hexagonal VCu<sub>3</sub> [P6<sub>3</sub>/mmc, No. 194] by PET-OMat-S (machine-learned potential) -> cell volume per atom 12.5 Å3/atom
cubic PtAg<sub>3</sub> [Pm-3m, No. 221], +1% axial strain in the [111] direction by HSEsol -> frequency of the lowest Γ-point optical mode (negative values denote imaginary frequencies) 116.1 cm^-1
rocksaline MgMoN<sub>2</sub> by r2SCAN+SOC (remark: The undoped crystal's own electrons and holes change the coefficient by 10 μV/K or more up to 10¹⁸ per cm³ at 900 K, and the second set's often at heavier doping and lower temperature too. Those values hang on the gap, and on giving electrons and holes the same relaxation time. r2SCAN usually makes a gap too narrow. HSE06 gives these bands a gap of 1.24 eV) -> S<sub>undoped</sub>(600 K) 79 μV/K, S<sub>undoped</sub>(900 K) 52 μV/K
tetragonal Mg<sub>2</sub>Cu [I4/mcm, No. 140] by r2SCAN meta-GGA -> stiffness coefficient c<sub>11</sub> 82.7 GPa, stiffness coefficient c<sub>12</sub> 64.5 GPa, stiffness coefficient c<sub>13</sub> 35.0 GPa, stiffness coefficient c<sub>33</sub> 110 GPa, stiffness coefficient c<sub>44</sub> 33.7 GPa, stiffness coefficient c<sub>66</sub> 42.6 GPa
monoclinic PdPtBi [C2/m, No. 12] by r2SCAN meta-GGA -> electron occupation of the 4d subshell per palladium atom 9.3, centre of gravity of the occupied Pd 4d states with respect to the Fermi energy -2.75 eV, electron occupation of the 5d subshell per platinum atom 9.1, centre of gravity of the occupied Pt 5d states with respect to the Fermi energy -3.05 eV, electron occupation of the 6s subshell per bismuth atom 1.8, centre of gravity of the occupied Bi 6s states with respect to the Fermi energy -11.12 eV
monoclinic NiBi<sub>2</sub> [C2/m, No. 12] by r2SCAN meta-GGA (remark: metallic, and in good metals electrons carry most of the heat) -> κ<sub>e</sub> (Wiedemann–Franz, 300 K) 21 W/m-K, B/G ratio 2.31, longitudinal sound velocity 2.50 km/s, transverse sound velocity 1.31 km/s, average sound velocity 1.47 km/s, θ<sub>D</sub> 151 K, minimum lattice thermal conductivity 0.34 W/m-K
the interface of TiN(001) on In0.5Ga0.5As(001) by HSE06 hybrid DFT (remark: an idealized interface; the same calculation in r2SCAN failed its lab check on Si and Ge) -> electron barrier height -0.26 eV, p-type SBH 0.89 eV
monoclinic Sm<sub>2</sub>EuBeO<sub>5</sub> [P2<sub>1</sub>/c, No. 14], europium-151 Mössbauer spectra by r2SCAN meta-GGA -> Eu isomer shift δ (vs. EuF<sub>3</sub>) -11.9 mm/s, eQV_zz(Eu) 11.32 mm/s, zz component of the Eu electric-field-gradient tensor in its principal axis system 9.00 ×10²¹ V/m², η of the EFG at Eu 0.20
orthorhombic Mn<sub>2</sub>SiSe<sub>4</sub> [Pnma, No. 62] by r2SCAN meta-GGA -> wavenumber shift per unit pressure of the highest-lying mode 5.0 cm-1/GPa, Grueneisen coefficient of the highest-lying vibrational mode 0.58, γ<sub>min</sub> for phonon modes with ω ≥ 50 cm-1 0.1, elastic bulk modulus 51 GPa
orthorhombic ZrO<sub>2</sub> [Pca2<sub>1</sub>, No. 29], S<sub>O</sub> center, Wyck. 4a, frac. coords. 0.13 0.43 0.36 by DD-RSH-CAM -> transition level ε(2+/4+) measured from the VBM 2.17 eV, transition level ε(2+/4+) measured down from the CBM 4.27 eV, transition level ε(0/2+) measured from the VBM 2.67 eV, transition level ε(0/2+) measured down from the CBM 3.78 eV, transition level ε(-/0) measured from the VBM 5.86 eV, transition level ε(-/0) measured down from the CBM 0.58 eV
rhombohedral BaSrNiGe [R3m, No. 160] by r2SCAN+rVV10 -> density of states at the Fermi level 0.74 per eV per atom
α-SnS, -1.5% equibiaxial strain in (001) by GW (G0W0 from r2SCAN) -> calculated smallest valence-to-conduction band gap at the same k-point 1.755 eV; vs experimental value: unstrained SnS (orthorhombic alpha, Pnma): smallest direct gap 1.5 eV